{"compound": "Cs2NaMoCl6 double perovskite", "method": "r2SCAN+U+rVV10", "largest spin moment within a sphere [μB]": 2.15}
{"compound": "MoPt9In2", "space_group": "No. 123", "method": "r²SCAN", "largest spin moment within a sphere [μB]": 0.73}
{"compound": "β-pyrochlore KOs2O6", "method": "r²SCAN", "largest spin moment within a sphere [μB]": 0.66}
{"compound": "AgMg2WO6", "space_group": "No. 14", "method": "r²SCAN", "largest spin moment within a sphere [μB]": 0.37, "best other order less best altermagnet [meV per magnetic atom]": -26}
{"compound": "La5Co2Pd", "space_group": "No. 140", "method": "r²SCAN", "largest spin moment within a sphere [μB]": 0.66}
{"compound": "Rb2WCl2F4", "space_group": "No. 12", "method": "r2SCAN+U", "largest spin moment within a sphere [μB]": 0.90}
{"compound": "RbSr2Cr2F11", "space_group": "No. 139", "method": "r2SCAN+U", "largest spin moment within a sphere [μB]": 2.37}
{"compound": "CrTa2O6", "space_group": "No. 14", "method": "r2SCAN+U", "largest spin moment within a sphere [μB]": 3.07, "mean spin splitting in the top 1 eV of filled states [eV]": 0.024, "mean spin splitting in the bottom 1 eV of empty states [eV]": 0.051, "best other order less best altermagnet [meV per magnetic atom]": 1.2}
{"compound": "Mn4AlSiC2", "space_group": "No. 187", "method": "r²SCAN", "largest spin moment within a sphere [μB]": 2.20, "mean spin splitting in the top 1 eV of filled states [eV]": 0.024, "mean spin splitting in the bottom 1 eV of empty states [eV]": 0.018, "largest spin polarisation of a current [%]": 0.0, "best other order less best altermagnet [meV per magnetic atom]": 9.3}
{"compound": "K2Cu2UTe4", "space_group": "No. 12", "method": "r2SCAN+rVV10", "largest spin moment within a sphere [μB]": 2.27}
{"compound": "SrWF5", "space_group": "No. 15", "method": "r2SCAN+U", "largest spin moment within a sphere [μB]": 1.46, "mean spin splitting in the top 1 eV of filled states [eV]": 0.009, "mean spin splitting in the bottom 1 eV of empty states [eV]": 0.006, "best other order less best altermagnet [meV per magnetic atom]": 0.0}
{"compound": "LiCeSn2", "space_group": "No. 63", "method": "r²SCAN", "largest spin moment within a sphere [μB]": 1.08}
{"compound": "ZrCo2RuB", "space_group": "No. 123", "method": "r²SCAN", "largest spin moment within a sphere [μB]": 0.94}
{"compound": "Mn2Au", "space_group": "No. 139", "method": "r²SCAN", "largest spin moment within a sphere [μB]": 3.99, "expt.": "ordered moment = 4 μB (tetragonal I4/mmm, for Mn, neutron powder diffraction)"}
{"compound": "LiCoPaO4", "space_group": "No. 74", "method": "r2SCAN+U", "largest spin moment within a sphere [μB]": 2.60, "best other order less best altermagnet [meV per magnetic atom]": -2.0}
{"compound": "FrTiSe2", "space_group": "C2/c", "method": "r2SCAN+rVV10", "largest spin moment within a sphere [μB]": 0.79}
{"compound": "BiCrWO6", "space_group": "No. 102", "method": "r2SCAN+U", "largest spin moment within a sphere [μB]": 2.43, "best other order less best altermagnet [meV per magnetic atom]": -5.6}